Within DFT (r2SCAN), Pd2Si in P-62m (+0.75% uniaxial strain along [11-20]) is found to have a N(E) within ~0.2 eV of EF of 0.199 states/eV per atom, an E(ε) − E(0) of 0.200 meV/atom and a stress along the uniaxial loading direction (positive for tension) of 0.656 GPa.

Within DFT-PBEsol, VTiSi4 in F222 (-3% biaxial strain in the (001) plane) is found to have a N(E) within ~0.2 eV of EF of 0.346 states/eV per atom, an E(ε) − E(0) of 30.64 meV/atom and a mean in-plane normal stress in the tension-positive convention of -13.38 GPa.

Within SG4, AgTi4Hf2Sb in Pm is found to have a N(E) within ~0.2 eV of EF of 0.871 states/eV per atom.

Within WC, RhB2 in Pmmn is found to have a N(E) within ~0.2 eV of EF of 0.469 states/eV per atom.

Within SCAN+rVV10, CoPdSi4 in R-3m is found to have a N(E) within ~0.2 eV of EF of 0.169 states/eV per atom.

Within WC, ZrSc2Cd in P4/mmm (under biaxial strain of +1.5% in the (001) plane) is found to have a N(E) within ~0.2 eV of EF of 1.046 states/eV per atom and a Fermi-surface average of vF of 2.339 10⁵ m/s.

A (101) slab of PtSi (platinum silicide) in I4/mcm (8.0 Å thick film) was studied in DFT-PBEsol, where its N(E) within ~0.2 eV of EF equals 0.482 states/eV per atom.

VRh3 in Pm-3m (+0.8% biaxial strain in the (111) plane) was studied in DFT (LDA), where its N(E) within ~0.2 eV of EF equals 0.586 states/eV per atom, its Fermi-surface average of vF equals 4.934 10⁵ m/s, its E(ε) − E(0) equals 3.421 meV/atom and its mean in-plane normal stress in the tension-positive convention equals 5.255 GPa.

PdCaPO6 in P312 (-3.6% (0001) biaxial strain, out-of-plane dimension fixed) was studied in DFT (r2SCAN) (remark: doubtful: the average over energy may be far from the value at the Fermi level itself, and can even change the other way), where its N(E) within ~0.2 eV of EF equals 0.645 states/eV per atom.

Within DFT (LDA), Sc3AlN in Cmmm is found to have a N(E) within ~0.2 eV of EF of 0.540 states/eV per atom.

Within HSE12s, V2Zn5Fe in C222 (on the lattice of V2AlZn5) is found to have a N(E) within ~0.2 eV of EF of 0.226 states/eV per atom, a spin polarization near the Fermi level of -77.43 % and a largest on-site spin moment of 3.589 μB.

Within DFT (LDA), MoGeC2 in P3m1 is found to have a N(E) within ~0.2 eV of EF of 0.414 states/eV per atom.

Co2Pt5Ni3 in C2/m (+1.6% biaxial strain in the (001) plane, other dimensions held) was studied in DFT-PBEsol, where its N(E) within ~0.2 eV of EF equals 1.292 states/eV per atom, its spin polarization near the Fermi level equals -59.19 %, its largest on-site spin moment equals 1.955 μB and its mean in-plane normal stress in the tension-positive convention equals 8.418 GPa.

the InBaGe(11-20) surface in P3m1 (4.6 Å thick film) was studied in mBEEF, where its N(E) within ~0.2 eV of EF equals 1.090 states/eV per atom.

Ga3Ag2Y2 in C2/m was studied in DFT (LDA), where its N(E) within ~0.2 eV of EF equals 0.437 states/eV per atom.

Within OFR2, Cd3Sb2 in P-3m1 (constrained to the In3Sb2 lattice) is found to have a N(E) within ~0.2 eV of EF of 0.431 states/eV per atom.

Ca2BaNP in P4/mmm (constrained to the SrCa2NP lattice) was studied in PBEsol+D3(BJ), where its N(E) within ~0.2 eV of EF equals 0.196 states/eV per atom.

Experimentally, Co4N (Pm-3m) has an ordered moment of 1.43 μB (film, for Co, 300 K, XMCD). Co4N (tetracobalt nitride) in Pm-3m was studied in LAK, where its N(E) within ~0.2 eV of EF equals 0.880 states/eV per atom, its spin polarization near the Fermi level equals -88.41 % and its largest on-site spin moment equals 2.094 μB.

SnVHf2 in P4/mmm was studied in DFT (r2SCAN), where its N(E) within ~0.2 eV of EF equals 0.763 states/eV per atom and its Fermi-surface average of vF equals 3.278 10⁵ m/s.

Within WC, SrAgZn2Ga in Imm2 is found to have a N(E) within ~0.2 eV of EF of 0.498 states/eV per atom.

rocksalt cadmium telluride (under biaxial strain of -0.75% in the (111) plane) was studied in vdW-DF3-opt2, where its N(E) within ~0.2 eV of EF equals 0.487 states/eV per atom, its Fermi-surface average of vF equals 5.601 10⁵ m/s, its E(ε) − E(0) equals 0.810 meV/atom and its mean in-plane normal stress in the tension-positive convention equals -0.543 GPa.

When unstrained FeAl (Pm-3m) is measured, the ordered moment is 0 μB (for Fe). Within MS-PBEl, FeAl (iron monoaluminide) in Imma (under biaxial strain of +1% in the (001) plane) (remark: doubtful: it relaxed to a cell whose proportions differ from the given one's by over 8%) is found to have a N(E) within ~0.2 eV of EF of 0.545 states/eV per atom, a Fermi-surface average of vF of 4.022 10⁵ m/s, a spin polarization near the Fermi level of -32.31 %, a largest on-site spin moment of 2.133 μB, an E(ε) − E(0) of 2.466 meV/atom and a mean in-plane normal stress in the tension-positive convention of 3.192 GPa.

UCuGa in P-62m was studied in hybrid DFT (HSE06) (remark: doubtful: it relaxed to a cell whose proportions differ from the given one's by over 8%), where its N(E) within ~0.2 eV of EF equals 0.356 states/eV per atom, its spin polarization near the Fermi level equals 22.21 % and its largest on-site spin moment equals 2.341 μB.

Within WC, the In2Sc4O(001) surface in I4/mmm (22.6 Å thick film) is found to have a N(E) within ~0.2 eV of EF of 0.553 states/eV per atom.